First-principles data

1. tetragonal rutile tin dioxide, substitutional gallium impurity at the tin site (Ga_Sn), Δμ at the growth limit of lowest defect ΔH_f: r2SCAN with HSE06 band edges (remark: further charges may be stable) ΔE_f(q = +1) with the Fermi energy at the VBM 2.13 eV, ΔE_f(q = 0) with the Fermi energy at the VBM 2.10 eV, ΔE_f(q = -1) with the Fermi energy at the VBM 3.05 eV
2. YZn(100)/Sr4As2O(001) junction: r2SCAN+rVV10 closest atomic contact across the interface 2.43 Å, interface dipole barrier 1.22 eV
3. C10H14CoN2O10P2 (space group P21/c): r2SCAN+rVV10 convex hull distance ΔE_hull 280 meV/atom, atomization energy per atom 4.77 eV per atom, calculated density 1.94 g/cm³
4. FeF3 (space group P6322): r2SCAN+U bulk modulus 64 GPa; vs expt.: FeF3 (R-3c): bulk modulus 14 GPa (time-of-flight neutron powder diffraction to 8.28 GPa)
5. BeCd3S4 (space group P-43m): BLYP+D3(BJ) lowest zone-center optical phonon frequency (negative if imaginary) 50.97 cm-1, average ε_∞ 5.977, isotropically averaged refractive index n(λ → ∞) 2.445, birefringence (n_e − n_o) 0.000
6. YSc5Ir6 (space group Cmmm): r²SCAN ρλ along the worst axis 32.3 ×10⁻¹⁶ Ω m²
7. Ca3BiTe (space group Cmce), at 300 K: r2SCAN+rVV10 median mean free path (MFP) of heat-conducting phonons 29 nm, median group velocity v_g of the heat carriers 2.1 km s⁻¹, median lifetime of heat-carrying phonons 13 ps
8. Rb2KTeH (space group P4/mmm): mTASK electron band mass 0.48 m_0
9. beta-silicon nitride (space group P63/m), substitutional boron impurity at the silicon site paired with an oxygen interstitial defect (B_Si–O_i): HSE06 (remark: B_Si–O_i can rearrange into a lower defect) binding energy for B_Si^{-1} + O_i^{0} ⇌ (B_Si–O_i)^{-1} (energy released on pairing) 0.67 eV
10. SrAgInF6 (space group P42nm): r²SCAN (remark: signs depend on the cell's orientation) nonlinear optical coefficient d31 -0.66 pm/V, nonlinear optical coefficient d33 0.08 pm/V
11. Sc6SiTe5 (010) surface (space group C2/m), thickness t = 6.1 Å: PBEsol electronic density of states near the Fermi level (within about 0.2 eV) 0.568 states/eV per atom
12. Y4In2O (space group I4/mmm): r²SCAN shear elastic modulus 44 GPa, Young's modulus 110 GPa
13. popovite (Cu5O2(AsO4)2): r2SCAN+U shear elastic modulus 45 GPa, Young's modulus 115 GPa
14. K2NaMnF6 (space group I4/mmm): r2SCAN+U electron band mass 5.00 m_0
15. TlMnIO6 (space group P312): r²SCAN electron band mass 2.30 m_0
16. VRu2Si (space group P4/mmm): rev-vdW-DF2 (remark: doubtful: it includes the strain energy of another functional's geometry) ΔH_f -0.44 eV per atom
17. amorphous Zn0.8Hf0.2O1.2/GaN: r²SCAN (remark: a learned potential made the glass) insulator mass density ρ 6.319 g/cm³, gate dielectric optical permittivity ε_opt 3.960
18. K3Ca2UTe6 (space group C2/m), at 300 K: r2SCAN+rVV10 median mean free path (MFP) of heat-conducting phonons 22 nm, median group velocity v_g of the heat carriers 1.4 km s⁻¹, median lifetime of heat-carrying phonons 15 ps
19. Sc2S3 (scandium(III) sulfide) (space group P-1), substitutional nitrogen impurity at the sulfur site (N_S), atomic position 2i: 0.34, 0.62, 0.12: r2SCAN with HSE06 band edges E(+1/−1) - E_VBM 0.21 eV, E_CBM - E(+1/−1) 2.02 eV
20. Ba4CoTa10O30 (space group Imm2): r2SCAN+U opposite-spin valence band edge below the VBM 0.18 eV, opposite-spin conduction band edge above the CBM 0.00 eV
21. C8H12N2NiO4S2 (space group P21): r2SCAN+rVV10 J_s 0.082 T
22. MoRu6Co (space group Cmm2), -1.6% uniaxial strain along [010]: r²SCAN electronic density of states near the Fermi level (within about 0.2 eV) 0.915 states/eV per atom, E_strain 5.711 meV/atom, tension-positive uniaxial stress -8.405 GPa
23. InAlS3 (space group R3m): PET-OMat-S+D3(BJ) (machine-learned potential) lowest zone-center optical phonon frequency (negative if imaginary) 49.68 cm-1
24. CdSe (cadmium selenide) (space group P42/mnm): r²SCAN lowest zone-center optical phonon frequency (negative if imaginary) 11.39 cm-1